Calculated properties

## NaFe5O8 (R3m)
r²SCAN+U results
largest atomic moment: 3.94 μB
magnetisation: 0.76 T
lead of parallel spins over the best other order: -183 meV per magnetic atom

## K3MnO3I (P63/m)
r²SCAN results
net moment: 0.00 μB/atom

## LuBe2Si2 (I4/mmm)
r²SCAN results
energy of formation: -0.27 eV/atom

## (001)-oriented rock-salt magnesium sulphide surface, 15.5 Å thick layer
r²SCAN results
computed smallest direct gap: 3.759 eV

## BaTe2O6 (P312)
r²SCAN+rVV10 results
net moment: 0.00 μB/atom

## TlLaSe2 (R-3m)
G₀W₀@r²SCAN, before the exciton results
computed band gap by G0W0, before the exciton: 2.41 eV

## reidite-type hafnium orthosilicate
BLYP results
computed smallest direct gap: 4.806 eV

## Ni4Au2Si7 (C2/m)
r²SCAN results
density: 7.65 g/cm³
energy above competing phases: -3 meV/atom
cohesive energy: 4.81 eV/atom
states at Fermi level: 0.14 per eV per atom

## Mn2FeIr (P4/mmm)
r²SCAN results
volume: 13.2 Å³/atom

## ScSbTe (P4/nmm)
r²SCAN results
energy above competing phases: 81 meV/atom
states at Fermi level: 0.18 per eV per atom

## Lu2GeC (P63/mmc), wavelength: 450, thickness: 10
r²SCAN+rVV10 results
chroma C*: 1
share of sunlight that a flat surface absorbs: 47 %
transmittance of daylight through a film 10 nm thick: 32 %
width of the hyperbolic range of photon energy: 0.78 eV
contrast of the reflectance between polarisations at 450 nm: 5 points

## La2Co2I (P63/mmc)
r²SCAN+rVV10 results
remark: the magnetic order is undecided
largest atomic moment: 1.70 μB
magnetisation: 0.22 T
size of the spin polarisation at Fermi level: 42 %
lead of parallel spins over the best other order: 0.0 meV per magnetic atom

## B4 magnesia, at the lattice parameters of ZnO
PBEsol results
mean electron mass: 0.34 m_e

## Pd2CdTe (I4/mmm)
r²SCAN results
computed band gap: 0.00 eV

## HfSe2S (P21/m)
r²SCAN+D4 results
holes' least distance to the next band, among the states near their edge: 0.00 eV
hole mass in the lightest direction: 0.43 mₑ
hole mass in the heaviest direction: 16.05 mₑ
holes' distance to the next band at their edge: 0.17 eV
mean electron mass within the layers: 0.22 mₑ

## KPt2ScO6 (P-31m)
HSE06 results
computed least direct gap: 3.92 eV

## SrP4O11 (P1)
r²SCAN results
density: 2.66 g/cm³
energy above competing phases: 36 meV/atom
cohesive energy: 5.35 eV/atom

## La2Si3B (Imm2)
r²SCAN+rVV10 results
net moment: 0.00 μB/atom

## calcium indium sulfide (CaIn2S4) (P-3m1), gap: HSE06, wavelength: 589, thickness: 500
r²SCAN+rVV10 with independent particles and HSE06's gap, where absorption reaches 1 per μm results
remark: 0.78 eV above the gap
photon energy at which absorption reaches 1 per μm: 2.36 eV

## AlN (F-43m), at 3 GPa
PBE results
static permittivity: 8.4
experiment: AlN (F-43m): static permittivity = 8.07 (film, from the ellipsometric dielectric function)

## hcp Mg (P63/mmc), +4.5% biaxial strain in the (10-10) plane
EAM (force field) results
lowest optical phonon at the zone centre (negative if imaginary): 95.16 cm⁻¹

## Sc2Pb (Pnma)
r²SCAN results
remark: the magnetic order is undecided
net moment: 0.00 μB/atom

## TaWMoRh (F-43m)
PBEsol results
lowest optical phonon at the zone centre (negative if imaginary): 112.2 cm⁻¹

## TmRu3B2 (P6/mmm), compare: mixture
PBEsol results
remark: 4f levels left out
volume in PBEsol: 12.70 Å³ per atom
formation energy in PBEsol: -0.489 eV per atom
experiment: volume = 12.97 Å³/atom (diffraction)

## KCuZrSe3 (Cmcm)
HSE06 results
net moment: 0.00 μB/atom

## PrCoGe (P4/nmm)
r²SCAN results
density: 7.34 g/cm³
energy above competing phases: 35 meV/atom
states at Fermi level: 0.39 per eV per atom

## BaBeSiO4 (P63)
G₀W₀@r²SCAN results
computed excess of the least direct gap over the band gap by G0W0, before the exciton: 0.13 eV

## GaBP2 (P3m1)
PET-OMAD-S (machine-learned potential) results
shear modulus (Hill average): 66.99 GPa
Young's modulus (Hill average): 166.2 GPa
elastic constant C11: 182.8 GPa
elastic constant C12: 69.43 GPa
elastic constant C13: 41.86 GPa
elastic constant C33: 298.5 GPa

## NbFeAs (F-43m)
PBEsol results
Poisson's ratio (Hill average): 0.287
longitudinal speed of sound in a polycrystal: 6.461 km/s
transverse speed of sound in a polycrystal: 3.528 km/s
elastic Debye temperature: 476.1 K

## LaCoNiSi2 (I-4m2)
r²SCAN results
density: 6.37 g/cm³
energy above competing phases: -13 meV/atom
cohesive energy: 5.26 eV/atom
states at Fermi level: 0.45 per eV per atom

## CsAu (Pm-3m)
AM05 results
volume: 36.7 Å³/atom
experiment: volume = 38.60 Å³/atom (293 K, diffraction)

## TiTaRu2 (P4/mmm)
MACE-MPA-0 (machine-learned potential) results
elastic constant C44: 66.96 GPa
Poisson's ratio (Hill average): 0.380
longitudinal speed of sound in a polycrystal: 5.068 km/s
transverse speed of sound in a polycrystal: 2.231 km/s
elastic Debye temperature: 303.0 K